DFT results

PET-OMAD-S (machine-learned potential) run on Cu2GaBS4 (I-4, tetragonal) finished: mean linear thermal expansion coefficient at 300 K = 8.690 10⁻⁶/K, mean Grüneisen parameter at 300 K = 1.188, heat capacity at constant pressure at 300 K = 169.44 J/(mol K), entropy at 298.15 K = 202.08 J/(mol K)
DFT (LDA) run on zinc-blende BeSe finished: mean linear thermal expansion coefficient at 300 K = 6.561 10⁻⁶/K, mean Grüneisen parameter at 300 K = 0.842, heat capacity at constant pressure at 300 K = 39.18 J/(mol K), entropy at 298.15 K = 42.44 J/(mol K)
DFT (PBEsol) run on CsCl-type ScRu finished: mean linear thermal expansion coefficient at 300 K = 8.944 10⁻⁶/K, mean Grüneisen parameter at 300 K = 1.682, heat capacity at constant pressure at 300 K = 48.52 J/(mol K), entropy at 298.15 K = 63.20 J/(mol K)
PET-OMAD-S (machine-learned potential) run on Mo6GaGe (Pm-3, cubic) finished: mean linear thermal expansion coefficient at 300 K = 6.342 10⁻⁶/K, mean Grüneisen parameter at 300 K = 1.702, heat capacity at constant pressure at 300 K = 186.40 J/(mol K), entropy at 298.15 K = 225.44 J/(mol K)
DFT (PBEsol) run on B2 RuGa (Pm-3m, cubic) finished: mean linear thermal expansion coefficient at 300 K = 10.27 10⁻⁶/K, mean Grüneisen parameter at 300 K = 2.350, heat capacity at constant pressure at 300 K = 49.22 J/(mol K), entropy at 298.15 K = 65.48 J/(mol K)
DFT (PBEsol) run on rock-salt SnSe (Fm-3m) finished: mean linear thermal expansion coefficient at 300 K = 20.23 10⁻⁶/K, mean Grüneisen parameter at 300 K = 2.323, heat capacity at constant pressure at 300 K = 51.06 J/(mol K), entropy at 298.15 K = 93.80 J/(mol K); vs experimental value: SnSe (Pnma): standard entropy = 86.2 J/(mol K) (298 K); SnSe (orthorhombic, Pnma): heat capacity = 12.7 cal/(mol K) (300 K)
PET-OMAD-S (machine-learned potential) run on RuAl2 (I4/mmm, tetragonal) finished: mean linear thermal expansion coefficient at 300 K = 8.819 10⁻⁶/K, mean Grüneisen parameter at 300 K = 1.667, heat capacity at constant pressure at 300 K = 65.88 J/(mol K), entropy at 298.15 K = 67.65 J/(mol K); vs experimental value: RuAl2 (orthorhombic TiSi2 type, Fddd): heat capacity = 62.01 J/(mol K) (ceramic, 300 K, laser flash)
DFT (r2SCAN) run on Mg3BeSe4 (P-43m) finished: mean linear thermal expansion coefficient at 300 K = 6.778 10⁻⁶/K, mean Grüneisen parameter at 300 K = 0.736, heat capacity at constant pressure at 300 K = 179.68 J/(mol K), entropy at 298.15 K = 236.00 J/(mol K)
DFT (PBEsol) run on ScNi (Pm-3m) finished: mean linear thermal expansion coefficient at 300 K = 12.22 10⁻⁶/K, mean Grüneisen parameter at 300 K = 1.661, heat capacity at constant pressure at 300 K = 49.02 J/(mol K), entropy at 298.15 K = 69.20 J/(mol K)
DFT (PBEsol) run on MgAs2 (I4122, tetragonal) finished: mean linear thermal expansion coefficient at 300 K = 5.514 10⁻⁶/K, mean Grüneisen parameter at 300 K = 0.406, heat capacity at constant pressure at 300 K = 69.90 J/(mol K), entropy at 298.15 K = 102.15 J/(mol K)
DFT (r2SCAN) run on ScBiAl2O6 (R3, rhombohedral) finished: mean linear thermal expansion coefficient at 300 K = 6.099 10⁻⁶/K, mean Grüneisen parameter at 300 K = 1.058, heat capacity at constant pressure at 300 K = 184.8 J/(mol K), entropy at 298.15 K = 165.1 J/(mol K)
DFT (PBEsol) run on In4BiN3 (P-43m, cubic) finished: mean linear thermal expansion coefficient at 300 K = 5.585 10⁻⁶/K, mean Grüneisen parameter at 300 K = 0.794, heat capacity at constant pressure at 300 K = 180.40 J/(mol K), entropy at 298.15 K = 267.92 J/(mol K)
DFT (PBEsol) run on Mo3Ir (Pm-3n) finished: mean linear thermal expansion coefficient at 300 K = 6.729 10⁻⁶/K, mean Grüneisen parameter at 300 K = 2.301, heat capacity at constant pressure at 300 K = 99.00 J/(mol K), entropy at 298.15 K = 140.72 J/(mol K)
DFT (PBEsol) run on chalcopyrite CuGaSe2 finished: mean linear thermal expansion coefficient at 300 K = 7.776 10⁻⁶/K, mean Grüneisen parameter at 300 K = 0.904, heat capacity at constant pressure at 300 K = 95.00 J/(mol K), entropy at 298.15 K = 144.84 J/(mol K); vs experimental value: linear thermal expansion coefficient = 13 10⁻⁶/K (chalcopyrite, along a)
DFT (PBEsol) run on Y2SbAs (P4/mmm, tetragonal) finished: mean linear thermal expansion coefficient at 300 K = 10.74 10⁻⁶/K, mean Grüneisen parameter at 300 K = 1.548, heat capacity at constant pressure at 300 K = 97.24 J/(mol K), entropy at 298.15 K = 147.32 J/(mol K)
DFT (PBEsol) run on CaPb3 (Pm-3m) finished: mean linear thermal expansion coefficient at 300 K = 20.45 10⁻⁶/K, mean Grüneisen parameter at 300 K = 1.900, heat capacity at constant pressure at 300 K = 102.72 J/(mol K), entropy at 298.15 K = 208.44 J/(mol K)
DFT (r2SCAN) run on rock-salt CaTe (Fm-3m, cubic) finished: mean linear thermal expansion coefficient at 300 K = 14.93 10⁻⁶/K, mean Grüneisen parameter at 300 K = 1.463, heat capacity at constant pressure at 300 K = 49.20 J/(mol K), entropy at 298.15 K = 80.54 J/(mol K); vs experimental value: standard entropy = 80.8 J/(mol K) (B1, 298.15 K)
DFT (PBEsol) run on geikielite (MgTiO3) (R-3) finished: mean linear thermal expansion coefficient at 300 K = 8.113 10⁻⁶/K, mean Grüneisen parameter at 300 K = 1.385, heat capacity at constant pressure at 300 K = 93.10 J/(mol K), entropy at 298.15 K = 75.50 J/(mol K); vs experimental value: linear thermal expansion coefficient = 9.2 10⁻⁶/K (313 to 673 K, commercial dielectric ceramic grade), heat capacity = 91.9 J/(mol K) (298 K), standard entropy = 74.52 J/(mol K) (298 K)
DFT (r2SCAN) run on zinc-blende MgSe (F-43m, cubic) finished: mean linear thermal expansion coefficient at 300 K = 5.786 10⁻⁶/K, mean Grüneisen parameter at 300 K = 0.604, heat capacity at constant pressure at 300 K = 45.96 J/(mol K), entropy at 298.15 K = 63.88 J/(mol K); vs experimental value: MgSe (phase not stated): standard entropy = 62.8 J/(mol K) (298 K); MgSe (rock salt, Fm-3m): heat capacity = 47.98 J/(mol K) (298 K)
DFT (PBEsol) run on chalcopyrite CuInSe2 finished: mean linear thermal expansion coefficient at 300 K = 6.584 10⁻⁶/K, mean Grüneisen parameter at 300 K = 0.759, heat capacity at constant pressure at 300 K = 95.96 J/(mol K), entropy at 298.15 K = 158.72 J/(mol K); vs experimental value: linear thermal expansion coefficient = 6.6 10⁻⁶/K (chalcopyrite, 300 K), standard entropy = 158.2 J/(mol K) (298.15 K, adiabatic calorimetry)
DFT (r2SCAN) run on BaSrAlTaO6 (F-43m, cubic) finished: mean linear thermal expansion coefficient at 300 K = 7.729 10⁻⁶/K, mean Grüneisen parameter at 300 K = 1.622, heat capacity at constant pressure at 300 K = 196.8 J/(mol K), entropy at 298.15 K = 200.3 J/(mol K)
DFT (r2SCAN) run on antiperovskite Sc3AlC (Pm-3m) finished: mean linear thermal expansion coefficient at 300 K = 7.252 10⁻⁶/K, mean Grüneisen parameter at 300 K = 1.186, heat capacity at constant pressure at 300 K = 107.70 J/(mol K), entropy at 298.15 K = 114.45 J/(mol K)
DFT (PBEsol) run on scheelite-type ScVO4 (I41/a, tetragonal) finished: mean linear thermal expansion coefficient at 300 K = 6.712 10⁻⁶/K, mean Grüneisen parameter at 300 K = 1.158, heat capacity at constant pressure at 300 K = 111.00 J/(mol K), entropy at 298.15 K = 102.96 J/(mol K); vs experimental value: ScVO4 (zircon, I41/amd): linear thermal expansion coefficient = 3.9 10⁻⁶/K (along a, 293 to 1473 K, high-temperature XRD)
PET-OMAD-S (machine-learned potential) run on L12 TiAl3 (Pm-3m, cubic) finished: mean linear thermal expansion coefficient at 300 K = 10.67 10⁻⁶/K, mean Grüneisen parameter at 300 K = 1.307, heat capacity at constant pressure at 300 K = 89.88 J/(mol K), entropy at 298.15 K = 94.60 J/(mol K); vs experimental value: TiAl3 (γ, I4/mmm): standard entropy = 94.6 J/(mol K) (298 K); TiAl3 (I4/mmm): linear thermal expansion coefficient = 10.65 10⁻⁶/K (293 to 1143 K), heat capacity = 90.48 J/(mol K) (powder, 298.15 K, adiabatic calorimetry)
PET-OMAD-S (machine-learned potential) run on wolframite-type ScTaO4 finished: mean linear thermal expansion coefficient at 300 K = 4.089 10⁻⁶/K, mean Grüneisen parameter at 300 K = 0.790, heat capacity at constant pressure at 300 K = 113.58 J/(mol K), entropy at 298.15 K = 108.72 J/(mol K)
DFT (PBEsol) run on TiGa3N4 (Pm-3m, cubic) finished: mean linear thermal expansion coefficient at 300 K = 11.60 10⁻⁶/K, mean Grüneisen parameter at 300 K = 2.234, heat capacity at constant pressure at 300 K = 166.56 J/(mol K), entropy at 298.15 K = 161.44 J/(mol K)
DFT (PBEsol) run on Ba2SrSeO6 (Fm-3m) finished: mean linear thermal expansion coefficient at 300 K = 11.77 10⁻⁶/K, mean Grüneisen parameter at 300 K = 1.791, heat capacity at constant pressure at 300 K = 204.9 J/(mol K), entropy at 298.15 K = 252.0 J/(mol K), lowest optical phonon at the zone centre (negative if imaginary) = 50.42 cm⁻¹
DFT (PBEsol) run on scheelite-type CaMoO4 (I41/a) finished: mean linear thermal expansion coefficient at 300 K = 12.49 10⁻⁶/K, mean Grüneisen parameter at 300 K = 1.246, heat capacity at constant pressure at 300 K = 115.14 J/(mol K), entropy at 298.15 K = 123.12 J/(mol K); vs experimental value: linear thermal expansion coefficient = 15.9 10⁻⁶/K (scheelite, polycrystal, 298 to 1123 K, dilatometry), Grüneisen parameter = 0.884 (293 K, Hill average from single-crystal elastic constants), heat capacity = 114.3 J/(mol K) (single crystal, 298 K), standard entropy = 121.7 J/(mol K) (298.15 K, low-temperature heat capacity)
PET-OMAD-S (machine-learned potential) run on NiPd2Sn (P4/mmm, tetragonal) finished: mean linear thermal expansion coefficient at 300 K = 13.20 10⁻⁶/K, mean Grüneisen parameter at 300 K = 2.459, heat capacity at constant pressure at 300 K = 98.48 J/(mol K), entropy at 298.15 K = 145.56 J/(mol K)
PET-OMAD-S (machine-learned potential) run on alpha-Cr finished: mean linear thermal expansion coefficient at 300 K = 8.617 10⁻⁶/K, mean Grüneisen parameter at 300 K = 1.925, heat capacity at constant pressure at 300 K = 22.49 J/(mol K), entropy at 298.15 K = 23.02 J/(mol K); vs experimental value: linear thermal expansion coefficient = 4.9 10⁻⁶/K (298 K, CRC Handbook value), Grüneisen parameter = 0.94 (bcc), heat capacity = 23.3 J/(mol K) (bcc, 293 K), standard entropy = 23.8 J/(mol K) (bcc, 298 K)
DFT (PBEsol) run on TiSe (P4/mmm) finished: mean linear thermal expansion coefficient at 300 K = 15.81 10⁻⁶/K, mean Grüneisen parameter at 300 K = 2.465, heat capacity at constant pressure at 300 K = 49.88 J/(mol K), entropy at 298.15 K = 66.18 J/(mol K)
DFT (r2SCAN) run on MgCN2 (C2/m, monoclinic) finished: mean linear thermal expansion coefficient at 300 K = 10.46 10⁻⁶/K, mean Grüneisen parameter at 300 K = 1.263, heat capacity at constant pressure at 300 K = 64.60 J/(mol K), entropy at 298.15 K = 54.52 J/(mol K)